Within r2SCAN, Hf2Co3Ni4 (space group Fmmm) is found to have a magnitude of the Ni quadrupole coupling constant of 9.40 MHz and a highest pure quadrupole resonance frequency of nickel of 4.91 MHz. Cs₂KYCl₆ (cesium potassium yttrium chloride) (space group No. 14) was studied in r2SCAN+rVV10, where its electric field gradient V_zz at Cs equals 3.00 ×10²¹ V/m², its cesium electric field gradient (EFG) asymmetry parameter equals 0.66, its magnitude of the Cs quadrupole coupling constant equals 0.249 MHz, its highest pure quadrupole resonance frequency of cesium equals 0.051 MHz, its electric field gradient V_zz at K equals -0.182 ×10²¹ V/m² and its potassium electric field gradient (EFG) asymmetry parameter equals 0.79. Within r2SCAN+rVV10, C₁₂H₃₂CaO₁₉ (space group No. 5) is found to have an average electron effective mass of 8.30 mₑ. Within r2SCAN, the La-Pt-Ag compound La₅Pt₂Ag (space group No. 140) is found to have a total magnetic moment per atom of 0.15 Bohr magnetons per atom. In the lab, Zn3In2O6 (lamellar, wurtzite-type ZnO slabs interspersed with InO3 lamella, R-3m) shows a band gap of 2.6 eV. Zn₃In₂O₆ (zinc indium oxide) (space group No. 160) was studied in r2SCAN, where its r²SCAN bandgap excluding SOC equals 1.08 eV. Ba3Ag4Al2 (space group C2/m) was studied in r2SCAN (remark: metallic, and in good metals electrons carry most of the heat), where its B/G ratio equals 2.98, its longitudinal sound velocity equals 2.94 km s⁻¹, its transverse elastic wave velocity v_t equals 1.41 km s⁻¹, its average speed of sound equals 1.59 km s⁻¹, its θ_D equals 153 K and its minimum lattice thermal conductivity κ_min equals 0.34 W m⁻¹ K⁻¹. Rb₂CsGe₂Br₇ (space group No. 12) was studied in r2SCAN+rVV10, where its number of 4p electrons per germanium atom in filled states equals 1.7, its number of 4p electrons per bromine atom in filled states equals 5.5 and its occupied Br 4p band centre relative to the VBM equals -3.07 eV. Within r2SCAN, the Y-Fe-Au compound Y₄FeAu (space group No. 15) is found to have a number of 4d electrons per yttrium atom in filled states of 2.1, a centroid of the occupied Y 4d PDOS (E_F = 0) of -1.44 eV, a number of 3d electrons per iron atom in filled states of 6.8, a centroid of the occupied Fe 3d PDOS (E_F = 0) of -2.20 eV, a number of 5d electrons per gold atom in filled states of 9.5 and a centroid of the occupied Au 5d PDOS (E_F = 0) of -5.12 eV. MgMoN2 (space group P63/mmc) (+2% uniaxial strain along [0001]) was studied in r2SCAN, where its lowest optical phonon frequency at Γ (imaginary shown as negative) equals 116.6 1/cm, its average electronic part of the relative permittivity equals 11.02 and its isotropically averaged refractive index n(λ → ∞) equals 3.319. When CsCuZrS3 (Cmcm) is measured, the band gap is 1.42 eV (diffuse reflectance). CsCuZrS₃ (cesium copper zirconium sulfide) (space group No. 63) (on the r2SCAN structure) was studied in HSE06, where its theoretical band gap E_g equals 1.52 eV. Gd₂SCl₄ (space group No. 15) was studied in r2SCAN, where its lattice vibrational free energy at 50 K equals 29 meV per atom, its lattice vibrational free energy at 100 K equals 24 meV per atom, its lattice vibrational free energy at 200 K equals 3 meV per atom, its lattice vibrational free energy at 298 K equals -29 meV per atom, its lattice vibrational free energy at 600 K equals -169 meV per atom and its lattice vibrational free energy at 1000 K equals -416 meV per atom. the Mg-Zr-Rh compound Mg₂ZrRh (space group No. 139) was studied in r2SCAN, where its ε_2^inter(0.5 eV) equals 79, its ε_2^inter(0.75 eV) equals 54, its ε_2^inter(1 eV) equals 43, its ε_2^inter(1.25 eV) equals 29, its ε_2^inter(1.5 eV) equals 26 and its ε_2^inter(2 eV) equals 16. Within r2SCAN+rVV10, GeTeSe (space group No. 1) (at 300 K) is found to have a median free path of the heat carriers of 14 nm, a median speed of heat-carrying phonons of 1.5 km s⁻¹ and a median heat-carrier lifetime of 9.0 ps. In the lab, SrSn2Se4 (Fdd2) shows a = 21.892, b = 21.893, c = 13.547 Å (293 K, diffraction, on the paper's own axes). Within r2SCAN, SrSn₂Se₄ (strontium tin selenide) (space group No. 43) (remark: it relaxed far from the starting structure) is found to have a unit-cell parameter a of 21.376 angstrom, a b lattice parameter of 21.298 angstrom and a cell length c of 15.350 angstrom. Within r2SCAN+rVV10, Cd₂Ba₅As₄O₂ (space group No. 12) is found to have an energy above the ground-state hull of 0.0 meV per atom, an atomization energy per atom of 4.07 eV per atom and a D_calc of 6.04 g/cm^3. the Sr-La-Au compound SrLaAu₂ (space group No. 38) was studied in r2SCAN, where its worst-axis ρ_0λ equals 31.3 ×10⁻¹⁶ Ω m². Within r2SCAN+rVV10 with HSE06 band edges, tetragonal PrOI (001)/tetragonal CuGaSe₂ (110) (remark: 4f levels left out) is found to have a valence band offset (PrOI relative to CuGaSe₂) of -1.23 eV and a conduction band offset (PrOI relative to CuGaSe₂) of 1.72 eV. Within r2SCAN, CaNi₆Ge₄ (calcium nickel germanide) (space group No. 187) is found to have an average Bader volume of Ca of 12.2 Å³, an average Bader volume of Ni of 12.5 Å³ and an average Bader volume of Ge of 15.3 Å³. Within r2SCAN+rVV10, C18H16BrN (space group P-1) is found to have a mean atomic volume of 9.3 A^3/atom. Within HSE06, CaUF6 (space group Fm-3m) is found to have a theoretical band gap E_g of 3.62 eV. Fm-3m K2Se(110) on Pnnm FeP2(010) was studied in r2SCAN+rVV10, where its work of separation per unit area equals 0.564 J/m2, its shortest nearest-neighbor distance across the interface equals 2.30 angstrom and its interface dipole (ID) equals -2.88 eV. the Co-Ru-Ga-Al compound CoRuGaAl (space group No. 216) was studied in r2SCAN (remark: metallic, and in good metals electrons carry most of the heat), where its B/G ratio equals 1.66, its longitudinal sound velocity equals 6.29 km s⁻¹, its transverse elastic wave velocity v_t equals 3.63 km s⁻¹, its average speed of sound equals 4.03 km s⁻¹, its θ_D equals 517 K and its minimum lattice thermal conductivity κ_min equals 1.4 W m⁻¹ K⁻¹. Within r2SCAN+rVV10, CeCl₃F (space group No. 12) is found to have an electric field gradient V_zz at Ce of -11.8 ×10²¹ V/m², a cerium electric field gradient (EFG) asymmetry parameter of 0.75, an electric field gradient V_zz at F of 3.82 ×10²¹ V/m² and a fluorine electric field gradient (EFG) asymmetry parameter of 0.23. Within r2SCAN, the La-Zn-Al compound La₂ZnAl (space group No. 225) is found to have a λ_dip (reflectance) of 650 nm and a reflectivity at the dip of 58 %. Ga₂Fr₂As₂O (space group No. 12) was studied in r2SCAN+rVV10, where its NN Ga–O separation equals 1.87 angstrom, its NN Ga–As separation equals 2.52 angstrom and its NN Fr–O separation equals 3.29 angstrom. Within HSE06, InCsF₂Cl₂ (space group No. 123) is found to have a theoretical band gap E_g of 5.03 eV. RbYSe₂ (rubidium yttrium selenide) (space group No. 166) (on the lattice of RbScSe2) was studied in MS2, where its theoretical band gap E_g equals 1.93 eV. Within r2SCAN, the Eu-Au-Cd compound EuAuCd (space group No. 62) is found to have an electric field gradient V_zz at Eu of 6.24 ×10²¹ V/m², a europium electric field gradient (EFG) asymmetry parameter of 0.39, a magnitude of the Eu quadrupole coupling constant of 136 MHz, a highest pure quadrupole resonance frequency of europium of 39.7 MHz, an electric field gradient V_zz at Cd of -5.56 ×10²¹ V/m² and a cadmium electric field gradient (EFG) asymmetry parameter of 0.07. the Mg-Ni-Pt compound MgNiPt₂ (space group No. 139) was studied in r2SCAN, where its electric field gradient V_zz at Mg equals -0.77 ×10²¹ V/m², its magnesium electric field gradient (EFG) asymmetry parameter equals 0.00, its magnitude of the Mg quadrupole coupling constant equals 3.72 MHz, its highest pure quadrupole resonance frequency of magnesium equals 1.12 MHz, its electric field gradient V_zz at Ni equals 8.00 ×10²¹ V/m² and its nickel electric field gradient (EFG) asymmetry parameter equals 0.00. AuNO₂F₆ (space group No. 10) (at 1.5 GPa) was studied in rVV10, where its lowest optical phonon frequency at Γ (imaginary shown as negative) equals 35.35 1/cm. CuRuCaSrO₆ (space group No. 146) was studied in SevenNet-l3i5 (machine-learned potential), where its mean atomic volume equals 12.2 A^3/atom. Li₃Cr₂HfS₆ (lithium chromium hafnium sulfide) (space group No. 12) was studied in r2SCAN, where its number of 3d electrons per chromium atom in filled states equals 4.7, its centroid of the occupied Cr 3d PDOS (E_F = 0) equals -3.14 eV, its number of 5d electrons per hafnium atom in filled states equals 2.6, its number of 3p electrons per sulfur atom in filled states equals 4.9 and its centroid of the occupied S 3p PDOS (E_F = 0) equals -4.35 eV.